Calculations on C9H4Cl3IO (space group P-1) with r2SCAN+rVV10 shifted to the HSE06 gap yield a n∞ of 1.85, an optical dielectric constant of 3.41, a refractive index n (λ = 589 nm) of 1.90, an optical anisotropy Δn in the long-wavelength limit of 0.305, a birefringence Δn at 589 nm of 0.340 and an Abbe value of 23.
With r²SCAN, we obtain for InPt7Ca2P3 (space group I-4m2) a bare Drude plasma energy of 2.53 eV, a lowest of the three principal unscreened plasma energies of 1.13 eV, an energy of the lowest plasmon mode of 14.34 eV, a localised surface plasmon Q factor (−ε1/ε2) for 633 nm light of 0.08, a solar absorptivity of the opaque material of 44 % and a visible light transmission (VLT) through a 10 nm film of 26 %.
Calculations on Pd2Sr3RaO4F4 (space group P4mm) with r²SCAN yield a formation energy of -2.8 eV atom⁻¹.
With r2SCAN+rVV10, we obtain for NdKTe2 (space group R-3m) an atomic volume of 37 Å³ per atom. As measured, it has a volume of 36.97 Å³/atom (diffraction).
With r²SCAN, we obtain for Cr3RbS5 (space group C2/m) a principal EFG component Vzz at the Rb site of -5.85 ×10²¹ V/m², an EFG asymmetry (Rb) of 0.75, a Rb quadrupolar coupling constant CQ (absolute value) of 18.9 MHz and a highest-frequency Rb NQR line of 10.3 MHz.
With r2SCAN+rVV10, we obtain for PdCo3Te8 (space group C2/m) a modulus of rigidity of 21.6 GPa, a Young's modulus of elasticity of 57.0 GPa, a Poisson's ratio (μ) of 0.32, a density of 7.81 g/cm3, a bulk modulus (K) of 44.3 GPa and a universal anisotropy index A^U of 2.3.
With r²SCAN, we obtain for Pt4RuW (space group C2/m) a ħω_p of 4.28 eV, a Fermi-surface rms average of vF of 3.54 ×10⁵ m/s, a ρ0 × λ of 10.4 ×10⁻¹⁶ Ω m², a smallest principal plasma frequency of 3.93 eV, a maximum Drude plasma frequency of 4.50 eV and a ρ × λ (best axis) of 9.63 ×10⁻¹⁶ Ω m².
Calculations on CuHfMg14 (space group Amm2) with r²SCAN yield a principal EFG component Vzz at the Hf site of 6.32 ×10²¹ V/m², an EFG asymmetry (Hf) of 0.41, a Hf quadrupolar coupling constant CQ (absolute value) of 515 MHz, a highest-frequency Hf NQR line of 108 MHz, a principal EFG component Vzz at the Cu site of -3.90 ×10²¹ V/m² and an EFG asymmetry (Cu) of 0.16.
Calculations on I4/mcm Ba3SiO5(110) on P63mc ZnO(11-20) with r2SCAN+rVV10 with HSE06 band edges yield a valence band offset Ev(Ba3SiO5) − Ev(ZnO) of 0.412 eV and a conduction band offset Ec(Ba3SiO5) − Ec(ZnO) of 2.83 eV.
Calculations on Au5Tl3S4 (space group R-3m) with r²SCAN yield a formation energy of -0.2 eV atom⁻¹.
With r²SCAN, we obtain for PtFeTi2Sb2 (space group I-42d) (remark: signs depend on the cell's orientation) a d14 of 19.4 pC/N and a d36 of 31.5 pC/N.
With r²SCAN, we obtain for IrCoZrSc (space group F-43m) a C_abs/V of a small sphere in water (400–700 nm) of 11 μm²/μm³ and a C_abs/V of a small sphere in water (700–1350 nm) of 6.4 μm²/μm³.
Calculations on AuCuPdSc (space group I-4m2) with r²SCAN yield a number of 3d electrons per scandium atom in filled states of 1.9, a mean energy of the filled scandium 3d states measured from the Fermi level of -2.78 eV, a number of 4d electrons per palladium atom in filled states of 9.3, a mean energy of the filled palladium 4d states measured from the Fermi level of -3.35 eV, a number of 3d electrons per copper atom in filled states of 9.7 and a mean energy of the filled copper 3d states measured from the Fermi level of -2.97 eV.
With r2SCAN with HSE06 band edges, we obtain for Al on Ge's site in CaGe2O5 (space group Pbam) (site 4e at 0 0 0.25) (remark: further charges may be stable) a ZPL (e⁻ capture at q = 0) of 3.53 eV.
With r2SCAN+U, we obtain for CoB2O4 (space group P1) a density of 3.74 g/cm3 and an energy above the lowest-energy combination of other phases of 40 meV per atom.
Calculations on Ca3SnO(110) (Pm-3m) on an AlAs(110) (F-43m) substrate with r2SCAN+rVV10 yield a W_sep of 0.909 J/m², a smallest cross-interface atomic separation of 2.71 Å and a dipole potential step across the interface of -1.98 eV.
Calculations on Co5Fe2 (space group P-1) with r²SCAN yield an atomic volume of 11 Å³ per atom.
With r²SCAN, we obtain for HfGaSe (space group P4/nmm) a L* (CIELAB colour) of 67, a CIELAB red-green coordinate a* of 6, a CIELAB b* (+ yellow, − blue) of 2 and a chroma C* of 6.
With r²SCAN, we obtain for W3V2 (space group P-1) a mean Bader charge on vanadium atoms of 0.73 e and a mean Bader charge on tungsten atoms of -0.49 e.
With r2SCAN+rVV10, we obtain for ZrPt2Se4 (space group P-3m1) (without spin polarization) a density of 8.45 g/cm3, a crystal binding energy relative to isolated atoms of 4.81 eV atom⁻¹ and a DOS at the Fermi level of 0.402 per eV per atom.
With r²SCAN, we obtain for scheelite-type calcium selenate a DOS effective mass md* of the conduction band of 0.56 m0, an effective density of states for electrons at T = 300 K of 1.1e+19 cm⁻³, a spacing of the two lowest CBs of 1.62 eV, an effective hole mass of 7.6 m0, a mh* (DOS) of 18 m0 and a valence band effective density of states Nv at 300 K of 1.9e+21 cm⁻³.
Calculations on Zn10Au3Ag3 (space group P-62m) with r²SCAN yield a N(EF) with SOC of 0.19 per eV per atom.
With r²SCAN, we obtain for AuCaBaN (space group Cmcm) a pressure derivative of the band gap of 4.5 meV/GPa, a calculated ∂Eg/∂(ln V) of -0.21 eV, a calculated logarithmic volume derivative of the minimum direct bandgap of -0.28 eV and a bulk modulus (K) of 46.2 GPa.
Calculations on Ni2WSe4 (space group I-42m) (at 600 K) with r2SCAN+rVV10 yield a phonon thermal conductivity of 1.6 W/m-K, an isotopically pure lattice thermal conductivity of 1.7 W/m-K, a lattice contribution to the thermal conductivity with 100 nm grains of 1.3 W/m-K, a lattice thermal diffusivity of 0.91 mm²/s, a ρc_v of 1.80 MJ/(m³ K) and an anharmonic linewidth/frequency (heat-capacity-weighted, %) of 3.4.